Calculated properties

t-HfO$_{2}$, +1.6% uniaxial strain along [110] | HSE06 hybrid DFT | V/N 11.0 Å³ per atom; vs experimental value: unstrained HfO2 (P21/c): volume 11.53 Å³/atom (diffraction)
YScInN3 (P3m1) | SG4 (remark: doubtful) | harmonic mean of the directional hole effective masses 0.413 mₑ
K3TlNp2Se6 (C2/m) | HSE06 hybrid DFT | calculated min. direct gap 1.33 eV
Ag2AlTe3 (Cc) | r2SCAN+rVV10 | Ag 4d PDOS at E$_{F}$ (states/eV/Ag atom) 0.27 | Al 3p PDOS at E$_{F}$ (states/eV/Al atom) 0.051 | Te 5s PDOS at E$_{F}$ (states/eV/Te atom) 0.007 | Te 5p PDOS at E$_{F}$ (states/eV/Te atom) 0.83
Ag(100)–ML GaTe interface | r2SCAN+rVV10 | unrelaxed work of adhesion 0.594 J/m2 | vertical separation d$_{z}$ at the interface 2.727 angstrom | work function Φ of the contact 4.313 eV
trigonal Mg$_{2}$In$_{2}$S$_{5}$ (P-3m1, #164) | r2SCAN+rVV10 | VB1–VB2 splitting 0.00 eV
hexagonal Zr$_{3}$RhIr$_{2}$Ga$_{3}$ (P-62m, #189) | r2SCAN meta-GGA | Zr 4d PDOS at E$_{F}$ (states/eV/Zr atom) 0.50 | Rh 4d PDOS at E$_{F}$ (states/eV/Rh atom) 0.55 | Ir 5d PDOS at E$_{F}$ (states/eV/Ir atom) 0.36 | Ga 4s PDOS at E$_{F}$ (states/eV/Ga atom) 0.019 | Ga 4p PDOS at E$_{F}$ (states/eV/Ga atom) 0.38
tetragonal Pd$_{2}$PtCu$_{5}$ (I4/mmm, #139) | r2SCAN meta-GGA | number of 4d electrons per palladium atom in filled states 9.5 | centre of gravity of the occupied Pd 4d states with respect to the Fermi energy -2.79 eV | number of 5d electrons per platinum atom in filled states 9.2 | centre of gravity of the occupied Pt 5d states with respect to the Fermi energy -3.13 eV | number of 3d electrons per copper atom in filled states 9.8 | centre of gravity of the occupied Cu 3d states with respect to the Fermi energy -2.32 eV
GeSbTe$_{3}$, $\mathrm{S_{Te}}$ (next to 1 Ge and 2 Sb) in a sheet, 4.17% S | DFT (PBEsol) (remark: doubtful) | vacuum work function 4.92 eV
triclinic AgPu(PO$_{4}$)$_{2}$ (P-1, #2) | r2SCAN meta-GGA | electron effective mass for density of states calculations 11 mₑ | N$_{C}$ (300 K) 9.7e+20 per cm³ | spacing of the two lowest conduction bands in the spin channel of the CBM 0.35 eV | m$_{h}$ 9.9 mₑ | valence band DOS mass 8.6 mₑ | effective valence band density of states (300 K) 6.4e+20 per cm³
hexagonal LaMg$_{6}$Zn$_{4}$ (P-6m2, #187) | r2SCAN meta-GGA | Re ε$_{r}$ at 633 nm wavelength -14 | absorptive part ε$_{2}$ of the complex permittivity for 633 nm light 23
tetragonal BaMg$_{2}$Pt$_{2}$ (I4/mmm, #139) | r2SCAN meta-GGA | calculated band-gap energy 0.00 eV
Mg(0001) (P6$_{3}$/mmc) on top of TiC(100) (Fm-3m), lattice match 2 | r2SCAN+rVV10 | work of separation 1.65 J/m2 | shortest nearest-neighbour distance across the interface 2.18 angstrom | ΔΦ (Mg relative to TiC) -0.777 eV
cubic ZrPdSn (F-43m, #216) | HSE06 hybrid DFT | calculated min. direct gap 1.46 eV | calculated band gap with SOC 0.64 eV
CdS0.0625Se0.9375/Zn0.25Cd0.75S0.375Te0.625 on GaSb(001) | HSE06 + spin-orbit coupling | CBO (Zn$_{0.25}$Cd$_{0.75}$S$_{0.375}$Te$_{0.625}$ relative to CdS$_{0.0625}$Se$_{0.9375}$) 0.431 eV | VBO (CdS$_{0.0625}$Se$_{0.9375}$ relative to Zn$_{0.25}$Cd$_{0.75}$S$_{0.375}$Te$_{0.625}$) -0.536 eV | calculated band gap of CdS$_{0.0625}$Se$_{0.9375}$ 1.412 eV | calculated band gap of Zn$_{0.25}$Cd$_{0.75}$S$_{0.375}$Te$_{0.625}$ 1.307 eV
monoclinic SnH$_{5}$C$_{2}$PO$_{3}$ (Cc, #9) | r2SCAN+rVV10 and r2SCAN | largest effective e$_{31}$ of a substrate-clamped film 0.36 C/m² | (e$_{31}$,f²/ε)_max 2.0 GPa
orthorhombic HfTe$_{3}$Se (Ama2, #40) | r2SCAN meta-GGA | formation energy per atom -0.64 eV per atom
A15 Zr$_{3}$Au (Pm-3n, #223) | PBE0 | cell length a 5.503 angstrom; vs experimental value: a = 5.482 Å (A15)
orthorhombic NbRh$_{3}$Zn$_{2}$ (Cmmm, #65) | r2SCAN meta-GGA | V/N 14.2 Å³ per atom
Mg5Ag2Zn (Pbam), Ga substituting for Zn, 1 in 4 | r2SCAN meta-GGA | average DOS within approximately ±0.4 eV of the Fermi level 0.273 states/eV per atom
CrTa2O5N (Pmn21) | r2SCAN+U | V/N 11.2 Å³ per atom
Zr2TcPd (Fm-3m) | r2SCAN meta-GGA | V/N 18.0 Å³ per atom
monoclinic HgCo$_{2}$Cl$_{6}$ (C2/c, #15) | r2SCAN+U+rVV10 | E$_{hull}$ 74 meV atom⁻¹ | density 3.91 g/cm^3 | heat of formation with spin-orbit effects included -0.887 eV per atom
ZrIr$_{3}$/AlGaN$_{2}$(000-1) stack | r2SCAN with HSE06 band edges (remark: this method failed its lab check) | electron Schottky barrier 2.30 eV | hole Schottky barrier 1.89 eV